{"formula": "tetragonal Ga6InP7", "sg": "I-4m2", "xc": "DFT-PBEsol", "transverse speed of sound in a polycrystal [km/s]": 3.380, "elastic Debye temperature [K]": 406.2}
{"formula": "cubic GeV2O4", "sg": "Fd-3m", "case": "(1 1 0) surface", "xc": "r2SCAN+U", "surface energy [J/m²]": 1.0}
{"formula": "film of BaMg2Bi2(0001) on Rb2Se(111)", "xc": "r2SCAN+rVV10", "work of separation [J/m²]": 0.46, "shortest distance across [Å]": 2.57, "interface dipole [eV]": 2.22}
{"formula": "triclinic Fe3Mn3Li4Sb2O16", "sg": "P1", "xc": "r2SCAN+U", "magnetisation [T]": 0.12}
{"formula": "trigonal NiAgKCl6", "sg": "P312", "xc": "r2SCAN+U+rVV10", "electron density of states mass [m_e]": 12, "effective density of conduction states at 300 K [per cm³]": 1.1e+21, "distance to the next conduction band of its spin [eV]": 0.05, "hole mass [m_e]": 6.6, "hole density of states mass [m_e]": 13, "effective density of valence states at 300 K [per cm³]": 1.2e+21}
{"formula": "trigonal NbMnLaO6", "sg": "P312", "xc": "DFT-PBEsol", "elastic constant C33 [GPa]": 179.9, "elastic constant C44 [GPa]": 52.89, "largest spin moment on one atom [μB]": 2.511, "Poisson's ratio (Hill average)": 0.340, "longitudinal speed of sound in a polycrystal [km/s]": 6.374, "transverse speed of sound in a polycrystal [km/s]": 3.137}
{"formula": "rhombohedral Bi2AgK2Cs3", "sg": "R-3m", "xc": "r2SCAN+rVV10", "mean Bader charge (Cs) [e]": 0.65, "mean Bader charge (K) [e]": 0.72, "mean Bader charge (Ag) [e]": -0.44, "mean Bader charge (Bi) [e]": -1.48}
{"formula": "B2 YZn", "xc": "DFT-PBEsol", "density of states within about 0.2 eV of the Fermi level [states/eV per atom]": 1.160, "mean Fermi velocity [10⁵ m/s]": 2.861, "shear modulus (Hill average) [GPa]": 34.41, "Young's modulus (Hill average) [GPa]": 87.91, "elastic constant C11 [GPa]": 94.87, "elastic constant C12 [GPa]": 51.28, "experimental value": "C11 99.7 GPa (single crystal, single-crystal measurement), C12 46.5 GPa (single crystal, single-crystal measurement)"}
{"formula": "trigonal In3Pd4Mg2", "sg": "P-3m1", "xc": "DFT-r2SCAN", "mean Bader basin volume (Mg) [Å³]": 5.8, "mean Bader basin volume (Pd) [Å³]": 22.0, "mean Bader basin volume (In) [Å³]": 19.2}
{"formula": "tetragonal Ga3Ir4Ge", "sg": "P4/mmm", "xc": "DFT (LDA)", "volume [Å³ per atom]": 14}
{"formula": "BiOF", "sg": "R-3m", "case": "+3% shear strain between [1-100] and [0001]", "xc": "rVV10", "energy relative to the unstrained cell [meV/atom]": 1.613, "shear stress [GPa]": 1.078}
{"formula": "orthorhombic CaSe2O5", "sg": "Pbcn", "xc": "DFT-r2SCAN", "remark": "without LO-TO splitting", "highest zone-center phonon frequency [cm⁻¹]": 913}
{"formula": "orthorhombic C6H14Cl4N4", "sg": "Pnnm", "xc": "r2SCAN+rVV10", "elastic constant (C11) [GPa]": 37.0, "elastic constant (C12) [GPa]": 23.2, "elastic constant (C13) [GPa]": 7.9, "elastic constant (C22) [GPa]": 45.5, "elastic constant (C23) [GPa]": 21.4, "elastic constant (C33) [GPa]": 51.3}
{"formula": "tetragonal Au3Cu4Ni", "sg": "I4/mmm", "xc": "DFT-r2SCAN", "interband ε2 (0.5 eV)": 26, "interband ε2 (0.75 eV)": 42, "interband ε2 (1 eV)": 46, "interband ε2 (1.25 eV)": 36, "interband ε2 (1.5 eV)": 22, "interband ε2 (2 eV)": 14}
{"formula": "tetragonal RhMgSr2O6", "sg": "I4/m", "xc": "DFT-r2SCAN", "energy above hull [meV/atom]": 0.0, "cohesive energy [eV/atom]": 4.98, "density [g/cm³]": 5.45}
{"formula": "orthorhombic Na2SiO3", "sg": "Cmc21", "case": "temperature: 300 K", "xc": "DFT-r2SCAN", "frequency below which heat is carried in 100 nm grains (50%) [cm-1]": 96, "frequency below which heat is carried in 100 nm grains (90%) [cm-1]": 353}
{"formula": "cubic GaFe4Zr", "sg": "F-43m", "xc": "DFT-r2SCAN", "log moment slope with log volume": 1.69, "hydrostatic bulk modulus [GPa]": 106}
{"formula": "tetragonal Zn2Co4Mn2C", "sg": "I4/mmm", "xc": "r2SCAN+SOC", "orbital moments (spins along c, Co) [μB]": 0.047, "orbital moments (spins along c, C) [μB]": -0.002, "orbital moments (spins along a, Co) [μB]": 0.071, "orbital moments (spins along a, C) [μB]": -0.001}
{"formula": "trigonal AlIn5As2Sb4", "sg": "P3m1", "xc": "HISS+SOC", "remark": "doubtful: so small a gap may close between the k-points", "calculated band gap [eV]": 0.1}
{"formula": "tetragonal AlIr2Mn", "sg": "P4/mmm", "xc": "DFT-r2SCAN", "volume [Å³ per atom]": 14}
{"formula": "amorphous Ge–Si–Sb–Se–S (32 at.% Ge, 9 at.% Si, 9 at.% Sb, 32 at.% Se and 18 at.% S)", "xc": "a learned potential", "density [g/cm³]": 4.059, "number density [atoms/nm³]": 36.065, "mean coordination": 2.943}
{"formula": "Pt3Pd3Ag3InGa2", "sg": "Cmm2", "xc": "DFT-PBEsol", "density [g/cm³]": 13.27, "mean distance to the nearest neighbour [Å]": 2.659, "lattice constant a [Å]": 4.149, "lattice constant b [Å]": 12.41, "lattice constant c [Å]": 7.204, "mean distance from Ga to its 12 nearest neighbours [Å]": 2.735}
{"formula": "trigonal PbAl3Au2", "sg": "P-3m1", "xc": "DFT-r2SCAN", "formation energy [eV per atom]": -0.4}
{"formula": "AlB2", "sg": "P6/mmm", "case": "+1% uniaxial strain along [1-100]", "xc": "HSE12", "volume [Å³ per atom]": 8}